Computed values

Compound & Space group & System & Theory & Remark & Calculated band gap [eV] & experiment \\
\hline
ZnZr & P$\bar{3}$m1 & cell parameters taken from MgZr & HSE06 hybrid DFT & - & 0.00 & - \\
Ca$_2$CrO$_4$ & I4/mmm & ferromagnetic (101) sheets with alternating magnetization & HSE06 hybrid DFT & - & 0.00 & - \\
NaSmO2 & I41/amd & - & HISS & - & 0.00 & - \\
Hf$_9$Zr$_5$Ge$_2$O$_{32}$ & P1 & - & HSE06 hybrid DFT & - & 5.29 & - \\
WMoAl$_2$ & Pmmm & - & HSE06 hybrid DFT & - & 0.00 & - \\
Ag2Sn2Te3 & R-3m & - & r2SCAN+rVV10 & - & 0.56 & - \\
C$_{14}$H$_6$CoKN$_2$O$_8$ & I4$_1$/a & - & HSE06 hybrid DFT & - & 4.56 & - \\
indium monoxide & I4/mmm & external pressure of 8 GPa & M06-HF & - & 8.10 & - \\
C$_9$H$_{19}$BN$_4$O$_5$ & Cc & - & r2SCAN+rVV10 & - & 4.57 & - \\
ZrCrIn$_5$ & P4/mmm & - & r2SCAN meta-GGA & - & 0.00 & - \\
zirconium germanate & P4/nbm & - & DSH & - & 6.55 & - \\
NaPbNpBr$_6$ & P$\bar{3}$1c & - & HSE06 hybrid DFT & - & 3.60 & - \\
Sn$_3$VO$_5$ & Pmmn & - & r2SCAN+U+rVV10 & - & 0.00 & - \\
CuNbO$_3$Cl & P$\bar{1}$ & - & HSE06 hybrid DFT & - & 3.15 & - \\
NaBaTbBr$_6$ & P$\bar{3}$1c & - & r2SCAN+rVV10 & 4f levels left out & 4.89 & - \\
vanadium(V) oxide & Pnma & - & HSE06 hybrid DFT & - & 3.56 & V2O5 (Pmmn): band gap 2.24 eV (single crystal) \\
Zr$_2$NiPt & P2$_1$/m & - & r2SCAN meta-GGA & - & 0.00 & - \\
Ni$_3$Co & P6$_3$/mmc & under biaxial strain of -2.4% in the (0001) plane & HISS & - & 0.00 & - \\
Sr$_2$CdPSb & Cmc2$_1$ & - & HSE06 hybrid DFT & - & 1.00 & - \\
γ-glycine (C2H5NO2) & P31 & at 2 GPa & r2SCAN+D3(BJ) & - & 5.49 & C2H5NO2 (P31) at ambient pressure: optical gap 4.86 eV (UV-vis transmission) \\
AgPbCl$_3$ & Cm & - & HSE06 hybrid DFT & - & 3.87 & - \\
Pd17Se15 & Pm-3m & - & HSE06 hybrid DFT & - & 0.00 & band gap 0 eV (a metal, no gap) \\
TiNbSn$_4$ & I4/mcm & - & r2SCAN meta-GGA & - & 0.00 & - \\
MgZn$_3$O$_4$ & Cm & - & HSE06 hybrid DFT & - & 3.08 & MgZn3O4 (alloy, P63mc): band gap 3.83 eV (film, optical absorption) \\
ScAuTe2 & R-3m & - & LAK & - & 0.61 & - \\
Cd$_{0.5}$Mn$_{0.5}$Se & P6$_3$mc & random alloy & HSE06 hybrid DFT & - & 2.29 & - \\
DyTl7 & Fm-3m & - & r2SCAN meta-GGA & 4f levels left out & 0.00 & - \\
Ir$_5$CoAl$_4$ & P4/mmm & external pressure of 5 GPa & DFT (PBEsol) & - & 0.00 & - \\
PuHICl & R3m & - & HSE06 hybrid DFT & - & 2.98 & - \\
Cs2Sn3Sb2S10 & P21/c & - & HSE06 hybrid DFT & - & 2.63 & Cs2Sn3Sb2S10 (monoclinic): band gap 2.34 eV \\
R-Nb2O5 & C2/m & - & evGW@r2SCAN & - & 4.44 & Nb2O5 (amorphous): band gap 3.4 eV \\
Sr$_4$PSbICl & P$\bar{1}$ & P$\bar{1}$ configuration & CAM-B3LYP & - & 4.99 & - \\